First-principles data

Ru4CaB4 in P42/n, No. 86 | r2SCAN | g(EF): 0.81 per eV per atom
KH2PO4 in I-42d, No. 122 | r2SCAN | shortest H–O bond length: 1.20 Å | shortest P–O bond length: 1.54 Å | shortest K–O bond length: 2.82 Å
Cu4Pd3Ni2 in C2/m, No. 12 | r2SCAN | NN Cu–Cu separation: 2.56 Å | shortest Ni–Cu bond length: 2.56 Å | shortest Ni–Pd bond length: 2.57 Å | shortest Pd–Cu bond length: 2.57 Å
Ni2Mn2Pt in P4/n, No. 85, 2 + 2 superlattice | PBEsol | formation energy per atom: -0.06 eV per atom
Nb2VRh9 in P4/mmm | r2SCAN | Vzz(Nb): -0.09 ×10²¹ V/m² | (Vxx − Vyy)/Vzz at the Nb site: 0.00 | Nb NQCC (absolute value): 0.688 MHz | highest NQR transition frequency for Nb: 0.115 MHz | Vzz(V): -0.11 ×10²¹ V/m² | (Vxx − Vyy)/Vzz at the V site: 0.00
Cd7P10 in Fdd2, No. 43 | HSE06 | calculated band gap Eg: 1.76 eV
PdS2 in Pnnm, No. 58, +3.6% biaxial strain in the (100) plane | r2SCAN | volume per atom: 18.3 Å³ per atom; vs lab value: unstrained PdS2 (Pbca): volume 18.99 Å³/atom (diffraction)
TixZn1−xNiSb (x = 0.75) in F-43m, No. 216, random solid solution | r2SCAN | volume per atom: 17.2 Å³ per atom
Ta2CaO6 in P-31m, No. 162 | r2SCAN | energy separation ΔE to the next valence band: 0.00 eV
BaLa4Au5 in P4/mmm | r2SCAN | g(EF): 0.75 per eV per atom
CoRb2Cl4 in Pnma, No. 62 | r²SCAN+U+rVV10 | first-order pressure coefficient of the electronic gap: -67.6 meV/GPa | calculated band gap volume deformation potential: 1.10 eV | calculated V(∂Eg^dir/∂V): 0.99 eV | logarithmic volume derivative of the magnetic moment: 0.00 | incompressibility K: 16.2 GPa
Bi2Mg in I4/mmm, No. 139 | r²SCAN+rVV10 | L* value: 85 | a*: 3 | color parameter b*: 5 | chroma in the CIE L*a*b* colour space: 5
Al3BeFe2 in Fd-3m, No. 227 | r2SCAN | K0: 120 GPa
LiGeP in R3m | r²SCAN+rVV10 | volume per atom: 18.5 Å³ per atom
Ga4NP3 in P-4m2, No. 115 | SG4 | calculated band gap Eg: 0.50 eV
film of P-3m1 CaZn2As2(0001) on F-43m BeSe(110) | r²SCAN+rVV10 | interfacial work of separation: 0.44 J m-2 | shortest distance across the interface: 2.44 Å | interfacial dipole shift: -0.29 eV
AgSr2Sb2 in C2/m, No. 12 | r²SCAN+rVV10 | volume per atom: 31.1 Å³ per atom
SnNi6Mg5 in Cmmm, No. 65 | r2SCAN | volume magnetization μ0M: 0.11 T | degree of spin polarisation at the Fermi energy: -31 %
Na4CuAuAs2 in C2/m | r2SCAN | electron band mass: 0.25 m0
Rh7Nb3(100) in C2/m, No. 12, 20.6 Å film | HSE12s | vacuum work function: 3.99 eV
NaTl2ScCl6 in P21/c | r²SCAN+rVV10 | hole eff. mass (6° from ab-plane normal): 1.3 m0 | effective mass of holes in the b direction: 2.0 m0 | mh at 6° to [100]: 3.5 m0
cubic CdRbF3 in Pm-3m, No. 221 | r2SCAN | Rb 4p orbital occupancy per atom: 6.0 | centre of gravity of the occupied Rb 4p states with respect to the top of the valence band: -8.20 eV | Cd 4d orbital occupancy per atom: 9.9 | centre of gravity of the occupied Cd 4d states with respect to the top of the valence band: -5.21 eV | F 2p orbital occupancy per atom: 5.8 | centre of gravity of the occupied F 2p states with respect to the top of the valence band: -2.03 eV
Cu2LaSrP2 in P-3m1, No. 164 | PBEsol | volume per atom: 19.7 Å³ per atom
defect chalcopyrite In2HgTe4(110) in I-4, No. 82 | r2SCAN | surface formation energy: 0.34 J m-2
ZrLa3 in I4/mmm, No. 139 | r2SCAN | abs. cross section per particle volume (small sphere in water, 400–700 nm): 12 μm²/μm³ | abs. cross section per particle volume (small sphere in water, 700–1350 nm): 3.0 μm²/μm³
Ga2In4Ca in P4/nbm, No. 125 | r2SCAN | volume per atom: 24.6 Å³ per atom
BaCoO3 in C2 | r²SCAN+U | Curie point Tc: 30 K | T_MFA: 65 K | Curie-Weiss temperature θCW: 15 K | magnon bandwidth W: 70 meV | spin wave stiffness parameter Dsw: 124 meV Å² | exchange stiffness: 0.26 pJ/m
ZrO2, Cl migration by the interstitial mechanism, monoclinic, charge +1 | HSE06 (remark: The r2SCAN search in 96 sites also met a path whose top is at only about 1.2 eV; this method missed its lab check) | (1 0 0) in-plane migration barrier: 1.73 eV
RbLiSe in P4/nmm | r²SCAN and r²SCAN+rVV10 | static relative permittivity: 7.6
Y2C2S in C2/c, No. 15 | r2SCAN | elastic shear modulus: 58.9 GPa | E-modulus: 147 GPa | Poisson's ratio: 0.25 | calculated density: 4.51 g/cc | incompressibility K: 96.3 GPa | universal anisotropy index A^U: 0.43
CdYb2Sb2 in Cmc21, No. 36, CB electrons | r²SCAN with spin–orbit coupling (remark: The undoped crystal's own electrons and holes change the coefficient by 10 μV/K or more up to 10²⁰ per cm³ at 300 K, up to 10²¹ at 600 K and up to 10²¹ at 900 K, and the second set's often at heavier doping and lower temperature too. Those values hang on the overlap, and on giving electrons and holes the same relaxation time. r2SCAN can close a real gap. HSE06 gives these bands no gap) | Seebeck coefficient at 900 K and a carrier concentration of 1e+18 cm⁻³: -79 uV/K | Seebeck coefficient at 900 K and a carrier concentration of 1e+19 cm⁻³: -79 uV/K | Seebeck coefficient at 900 K and a carrier concentration of 1e+20 cm⁻³: -79 uV/K | Seebeck coefficient at 900 K and a carrier concentration of 1e+21 cm⁻³: -72 uV/K
Ba2SrHf2O7 in I4/mmm, electrons | HSE06 with spin–orbit coupling | Seebeck coefficient at 900 K and a carrier concentration of 1e+18 cm⁻³: -709 uV/K | Seebeck coefficient at 900 K and a carrier concentration of 1e+19 cm⁻³: -511 uV/K | Seebeck coefficient at 900 K and a carrier concentration of 1e+20 cm⁻³: -313 uV/K | Seebeck coefficient at 900 K and a carrier concentration of 1e+21 cm⁻³: -118 uV/K